According to DFT-r2SCAN, SrCd7P (I4mm) has a calculated band gap of 0.00 eV. As measured, Cs2LiYBr6 (Fm-3m) has a band gap of 5.7 eV. At the DFT-HSE06 level, Cs2LiYBr6 (Fm-3m) shows a calculated band gap of 5.28 eV. At the DFT-r2SCAN level, monoclinic lithium uranium niobium oxide (LiUNbO6) (P21/c, #14) shows a calculated band gap of 2.26 eV. At the DFT-HSE06 level, a nanosheet of zirconium disulfide (uniaxial Δa/a0 = +0.75%, with a the shortest lattice vector) shows a calculated band gap of 1.86 eV. At the DFT-HSE06 level, tetragonal potassium lithium selenide (KLiSe) (P4/nmm, #129) (+0.75% equibiaxial strain in (110)) shows a calculated band gap of 3.61 eV. According to GLLB-SC, ZnCdTe2 (P3m1) (-2.25% uniaxial strain along [11-20]) has a calculated band gap of 1.12 eV. According to r2SCAN+rVV10, SrCd2Cl6 (P-31m) has a calculated band gap of 4.54 eV. According to DFT-HSE06, rhombohedral zinc chloride (R3, #146) has a calculated band gap of 5.77 eV. At the DFT-HSE06 level, Na2H2F3(HF2) (C2/m) shows a calculated band gap of 9.20 eV. In the lab, SrCl2 (Fm-3m) shows a band gap of 7.5 eV (Cl K and L2). At the GW (G0W0 from PBE) level, fluorite-type SrCl2 (Fm-3m) shows a calculated band gap of 7.74 eV. According to PW91, tetragonal titanium tungsten carbide (TiWC) (I-4m2, #119) has a calculated band gap of 0.00 eV. According to DFT-PBEsol, tetragonal AsCHfTi (P4/mmm, #123) has a calculated band gap of 0.00 eV.